We ran r2SCAN+D3(BJ) on 2H-TaSe2 in P63/mmc (shear strain of +2.25% between the [1-100] and [0001] directions) and found that its lowest ω_opt(Γ) (< 0 if imaginary) is 17.01 cm⁻¹.

When orthorhombic SrZnO2 in Pnma is calculated with r2SCAN+rVV10, the atomic volume is 13.6 Å³ per atom. Experiment gives SrZnO2 (Pnma) a volume of 13.90 Å³/atom (diffraction).

When monoclinic SrBiCuTe3 in P21/m is calculated with r2SCAN+rVV10, the Bi quadrupolar coupling constant C_Q (absolute value) is 143 MHz, the position of the highest-frequency peak in the bismuth NQR spectrum is 23.4 MHz, the principal component of the electric field gradient at the copper site is 2.71 ×10²¹ V/m², the quadrupole asymmetry parameter for copper is 0.14, the Cu quadrupolar coupling constant C_Q (absolute value) is 14.4 MHz and the position of the highest-frequency peak in the copper NQR spectrum is 7.22 MHz.

When HfNbTe4 in P-3m1 is calculated with r2SCAN+rVV10, the normalized first moment of the occupied Te 5p projected density of states about E_F is -3.03 eV.

We ran r²SCAN on orthorhombic Fe2CoNi3 in Cmmm and found that its unscreened Drude plasma energy is 6.72 eV, its minimum unscreened plasma energy over polarizations is 6.57 eV, its lowest plasmon energy ħω_pl is 11.70 eV, its −ε_1/ε_2 at 633 nm is 0.12, its absorptance averaged over the solar spectrum in the opaque limit is 34 % and its daylight transmission at 10 nm thickness is 16 %.

When LaScNi2Al4 in Amm2 is calculated with r²SCAN, the ρλ product along the least favorable axis is 25.9 ×10⁻¹⁶ Ω m².

When a (100) slab of Ta4Co5 (~12 Å thick ({110} of the parent cubic lattice), outermost Co replaced by Rh) is calculated with HSE06, the DOS within ~0.2 eV of E_F is 0.384 states/eV per atom.

When trigonal Se in P3121 is calculated with GW (G₀W₀@r2SCAN), the calculated smallest valence-to-conduction band separation at the same k-point is 1.81 eV, the quasiparticle renormalization factor Z at the VBM is 0.75, the quasiparticle renormalization factor Z at the CBM is 0.75, the calculated E_g (with SOC) is 1.63 eV and the calculated minimum vertical band gap in the presence of SOC is 1.72 eV. Experiment gives Se (P3121) a smallest direct gap of 1.95 eV (at an unstated temperature) and a band gap of 1.74 eV.

We ran r2SCAN+U on rhombohedral Na3MnRh3O8 in R-3m and found that its m_n* parallel to the (001) plane is 2.5 mₑ and its conduction-band effective mass along c is 2.8 mₑ.

We ran r²SCAN on double perovskite Ba2ZnReO6 and found that its distance to the convex hull is 3 meV/atom, its cohesive energy is 5.41 eV/atom, its crystal density is 7.77 g cm⁻³ and its ΔE_f with SOC is -2.398 eV/atom.

When tetragonal Ag4AsTe4I in I-4 (treated as non-magnetic) is calculated with r²SCAN, the atomic volume is 31.7 Å³ per atom.

When tetragonal SrGeN2 in I-42d is calculated with r²SCAN, the average longitudinal optical (LO) phonon energy is 58 meV.

We ran r²SCAN on Zr3CoSi3 in Cmcm and found that its minimum over directions of the r2SCAN phonon-limited resistivity ρ at room temperature is 13.44 μΩ cm, its ρ_max/ρ_min over crystal directions in r2SCAN is 3.62, its ρ_ph(77 K) from Ziman's formula with r2SCAN is 2.74 μΩ cm, its phonon-limited (1/ρ)(dρ/dT) at room temperature from r2SCAN is 0.391 % per K, its r2SCAN Drude scattering time τ at room temperature is 31.8 fs and its r2SCAN plasma frequency is 2.47 eV.

When calcium-ferrite-type CaGa2O4 in Pnma (at 600 K) is calculated with r²SCAN, the κ_L along a in a single 100 nm grain is 3.0 W/m-K, the intragranular κ_lat along the b axis (grain size 100 nm) is 4.8 W/m-K and the intragranular κ_lat along the c axis (grain size 100 nm) is 3.0 W/m-K.

We ran r²SCAN on tetragonal Sc4IrIn3 in P4/mmm and found that its N(E_F) is 0.46 per eV per atom.

We ran r²SCAN on MgCd3(CO3)4 in R-3 and found that its valence-band separation E_v1 − E_v2 is 0.01 eV.

We ran r2SCAN+rVV10 on orthorhombic Tl5Nb2S4Br9 in Immm and found that its Pugh's ductility index (B/G) is 2.47, its P-wave velocity V_P is 2.48 km s⁻¹, its transverse elastic wave velocity v_t is 1.27 km s⁻¹, its mean sound velocity v_m is 1.42 km s⁻¹, its T_Debye is 138 K and its lower limit of lattice thermal conductivity is 0.30 W/m-K.

We ran r2SCAN with HSE06 band edges on V on Cu's site in Cu2SiSeS2 in Imm2 (in the growth that favours it most) (remark: further charges may be stable) and found that its defect formation energy E^f for a mid-gap Fermi level is 2.02 eV.

We ran PBEsol on monoclinic CO2 in C2/m (remark: doubtful) and found that its harmonic mean of the directional hole effective masses is 1.993 mₑ.

When monoclinic Na3BiO4 in P2/c (at 600 kelvin) is calculated with r²SCAN, the lattice heat conductivity is 1.6 W/m-K, the phonon thermal conductivity of the isotopically pure crystal is 1.6 W/m-K, the lattice thermal conductivity at a grain size of 100 nm is 1.4 W/m-K, the phononic thermal diffusivity is 0.51 mm²/s, the isochoric heat capacity Cv is 3.05 MJ/(m³ K) and the mode-heat-capacity-weighted average anharmonic linewidth as a percentage of frequency is 7.5.

When CsCl-type YTl in Pm-3m is calculated with r²SCAN, the PDOS(E_F) of yttrium 4d orbitals per eV per atom of Y is 0.99, the PDOS(E_F) of thallium 6s orbitals per eV per atom of Tl is 0.061 and the PDOS(E_F) of thallium 6p orbitals per eV per atom of Tl is 0.27.

We ran r2SCAN+rVV10 with HSE06 band edges on Fm-3m Rh(100) on I4/mmm Ba2SnO4(001), fit 2 (remark: this method failed a lab check: a barrier's change between two metals on one substrate) and found that its n-type Schottky barrier height is 1.48 eV and its p-type Schottky barrier height is 2.94 eV.

When P6/mmm NbAu2(11-20) on I-42m Ag2ZnSnS4(001) is calculated with r2SCAN+rVV10, the smallest cross-interface atomic separation is 2.45 angstrom and the interface dipole potential step ΔV is 0.23 eV.

When BaDy2Se4 in Pnma is calculated with r2SCAN+rVV10, the formation enthalpy is -2.32 eV/atom.